At the PET-OMAD-S (machine-learned potential) level, NaTl-type LiZn (Fd-3m) shows a longitudinal wave velocity of the polycrystalline aggregate of 4.409 km/s, a polycrystalline transverse sound velocity of 2.528 km/s and a θD from elastic constants of 348.0 K. As measured, Ir (A1, Fm-3m) at ambient pressure has a Debye temperature of 425 K. As measured, Ir (Fm-3m) at ambient pressure has a longitudinal speed of sound of 5.32 km/s (polycrystal). As measured, Ir (cubic, Fm-3m) at ambient pressure has a transverse speed of sound of 3.14 km/s (0 K). According to PET-OMAD-S (machine-learned potential), fcc Ir (pressurized to 12 GPa) has a longitudinal wave velocity of the polycrystalline aggregate of 5.843 km/s, a polycrystalline transverse sound velocity of 3.494 km/s and a θD from elastic constants of 481.7 K. In the lab, CoAl (Pm-3m) at ambient pressure shows a Debye temperature of 630 K (calorimetric, adiabatic low-temperature calorimetry). According to PET-OMAD-S (machine-learned potential), B2 CoAl (Pm-3m) (at 3 GPa) has a longitudinal wave velocity of the polycrystalline aggregate of 7.404 km/s, a polycrystalline transverse sound velocity of 4.320 km/s and a θD from elastic constants of 640.3 K. At the PET-OMAD-S (machine-learned potential) level, Na2AuSn (No. 216) shows a longitudinal wave velocity of the polycrystalline aggregate of 3.015 km/s, a polycrystalline transverse sound velocity of 1.504 km/s and a θD from elastic constants of 182.6 K.